Calculated properties

Sc2S3 (scandium(III) sulfide) in Fddd, no. 70 by AMSET without the carriers' screening of phonons (r²SCAN's bands fitted to HSE06's, with spin-orbit coupling) → mobility of holes at 600 K by AMSET 9 cm²/(V s), peak power factor with holes at 600 K by AMSET 7.4 μW/(cm K²), Seebeck coefficient with 10¹⁹ holes per cm³ at 600 K by AMSET 394 μV/K, peak figure of merit with holes at 600 K for an assumed lattice 0.32, mobility of holes at 600 K by AMSET along the second-best axis 9 cm²/(V s), rate at which polar phonons scatter holes in the pure crystal at 600 K 216.9 per ps
YMnRhSi2 in I-4m2, no. 119 by r²SCAN → electrons per atom (filled shells, Si 3p) 3.0, band centre from the Fermi level (filled shells, Si 3p) -3.63 eV
Ba3RhPt6B2 in R-3m, no. 166 by r²SCAN → width of hyperbolic range 0.00 eV, mean interband ε2 from 800 to 2500 nm 38
Sb(0001) contact to single-layer MoSe2 by r²SCAN+rVV10 → unrelaxed work of separation 0.266 J/m², spacing 3.47 Å, work function of the contact 4.23 eV, change of vacuum level on adding the sheet -0.0182 eV
YZnGa in P-6m2, no. 187 by r²SCAN → mean Bader basin volume (Y) 16.4 Å³, mean Bader basin volume (Zn) 20.5 Å³, mean Bader basin volume (Ga) 23.3 Å³
ZnAl2GeN4 in I-42m, no. 121, (102) surface by r²SCAN → surface ionization energy 5.3 eV
NbCoRu2 in P4/mmm, no. 123 by r²SCAN → Curie Weiss temperature -50 K, magnon bandwidth 265 meV
amorphous Co22Fe48P25Si5 by r²SCAN (remark: a learned potential made the glass; this method failed its lab check) → vibrational thermal conductivity at 300 K 0.79 W/(m K)
Na6MnO4 in P6_3mc, no. 186 by r²SCAN+U and HSE06 → strongest infrared line 442 cm-1, strongest infrared line's intensity 737 km/mol, total infrared intensity 3505 km/mol, highest polar longitudinal frequency 562 cm-1
PbSb2O6-type CaSb2O6 in P-31m, N on O's site by r²SCAN with HSE06 band edges (remark: further charges may be stable) → zero phonon line (hole capture at charge -1) 3.10 eV, relaxation energy (hole capture at charge -1) 1.12 eV, mean phonon energy (hole capture at charge -1) 59 meV, lower bound on the Huang Rhys factor (hole capture at charge -1) 19.1, classical barrier to nonradiative capture (hole capture at charge -1) 0.87 eV, emission peak if radiative (hole capture at charge -1) 1.97 eV
R-3c AlF3(01-12) on P-6m2 InSe(0001) by r²SCAN+rVV10 with HSE06 band edges → valence offset (film less substrate) -7.78 eV, conduction offset (film less substrate) 1.86 eV
Fr2UO2S2 in C2/m, no. 12 by r²SCAN+rVV10 shifted to the HSE06 gap → refractive index at long wavelengths 2.07, electronic permittivity 4.30, refractive index at 589 nm 2.21, birefringence at long wavelengths 0.261, birefringence at 589 nm 0.444, onset of direct absorption at 1 per μm 2.76 eV
zinc blende aluminum nitride, +3.6% shear strain between [001] and [110] by HSE06 → computed smallest direct gap 5.395 eV, energy relative to the unstrained cell 8.175 meV/atom, shear stress 6.996 GPa [observed: AlN (F-43m): smallest direct gap 5.93 eV (film, spectroscopic ellipsometry)]
Zn2InNbN4 in Pm, no. 6 by r²SCAN+rVV10 → density 6.76 g/cm³, energy above competing phases 122 meV/atom, cohesive energy 4.41 eV/atom
NbCdI4 in C2/m, no. 12 by r²SCAN+D3(BJ) (remark: doubtful: the cells may be in different spin or electronic states, so their differences needn't come from the stated change) → lowest optical phonon at the zone centre (negative if imaginary) 47.63 cm⁻¹
WCoRu2 in P4/mmm, no. 123 by r²SCAN → interband ε2 (0.5 eV) 85, interband ε2 (0.75 eV) 58, interband ε2 (1 eV) 55, interband ε2 (1.25 eV) 62, interband ε2 (1.5 eV) 61, interband ε2 (2 eV) 49